| Crystal | Space group | Case | Theory | Result | expt. |
|---|---|---|---|---|---|
| Co$_4$GaAl$_3$ | Pmmm | - | r2SCAN meta-GGA | length of lattice vector a 2.831 Å; unit cell dimension b 3.997 Å; lattice constant c 7.996 Å; ρ 7.090 g cm⁻³; mean nearest-neighbour (NN) spacing 2.444 Å; mean Al–neighbor distance (8 nearest neighbors) 2.449 Å | - |
| ZrSiC2 | P3m1 | -1% biaxial strain in the (0001) plane | GGA-PBEsol | length of lattice vector a 3.272 Å; lattice constant c 22.36 Å; ρ 4.593 g cm⁻³; mean nearest-neighbour (NN) spacing 1.970 Å; smallest first-neighbour distance of zirconium 2.086 Å; longest Zr–X distance (X = first-shell neighbor) 2.254 Å | - |
| CdHgSe$_2$ | P4/mmm | at 1.5 GPa | r2SCAN meta-GGA | length of lattice vector a 3.991 Å; lattice constant c 17.31 Å; ρ 8.508 g cm⁻³; mean nearest-neighbour (NN) spacing 2.819 Å; smallest first-neighbour distance of cadmium 2.810 Å; longest Cd–X distance (X = first-shell neighbor) 2.834 Å | - |
| CdHg2Zn2Te5 | R3m | - | HSE06 hybrid DFT | length of lattice vector a 4.521 Å; lattice constant c 55.53 Å; ρ 6.501 g cm⁻³; mean nearest-neighbour (NN) spacing 2.735 Å; minimum interatomic distance 2.660 Å | - |
| GeO | Pmn21 | - | rVV10 | length of lattice vector a 3.074 Å; unit cell dimension b 4.575 Å; lattice constant c 4.734 Å; ρ 4.422 g cm⁻³; mean nearest-neighbour (NN) spacing 1.959 Å | - |
| CsYCdSe$_3$ | Cmcm | - | optB86b-vdW | length of lattice vector a 4.247 Å; unit cell dimension b 15.838 Å; lattice constant c 11.064 Å | a = 4.239, b = 15.819, c = 11.064 Å (153 K, diffraction, on the paper's own axes) |
| Ge7S2SeTe4 | R3m | - | r2SCAN meta-GGA | length of lattice vector a 4.037 Å; lattice constant c 75.01 Å; ρ 5.468 g cm⁻³; mean nearest-neighbour (NN) spacing 2.706 Å | - |
| Ga3SSeTe | - | sheet | HSE06 hybrid DFT | length of lattice vector a 3.832 Å; unit cell dimension b 19.80 Å; thickness excluding van der Waals radii 4.948 Å | - |